crystal; space group; case; theory; remark; result; experiment
ZrNb2WN4; P3m1; (11-20) surface, 4.5 Å film; optPBE-vdW; doubtful: it includes the strain energy of another functional's geometry; surface energy σ 2.26 J/m2; -
tungsten molybdenum selenide WMo3Se8; P-6m2; -; r2SCAN+rVV10; -; "n(W 5d) per atom summed over filled states 5.0; tungsten 5d band centre (filled states only, valence band top at zero) -3.14 eV; n(Mo 4d) per atom summed over filled states 5.2; molybdenum 4d band centre (filled states only, valence band top at zero) -3.04 eV; n(Se 4p) per atom summed over filled states 4.2; selenium 4p band centre (filled states only, valence band top at zero) -3.59 eV"; -
Au2Te2Se; C2/m; -; r²SCAN; doubtful: the cells may differ in a second way, such as a distortion that only some of them made, so their differences needn't come from the stated change; "ρ_calc 10.18 g/cm^3; unit-cell edge length c 8.557 Å"; -
green phase CuY2BaO5; -; -; r²SCAN; -; heat of formation -2.99 eV per atom; formation enthalpy -2660 kJ/mol (orthorhombic Pnma, 298 K, dissolution calorimetry)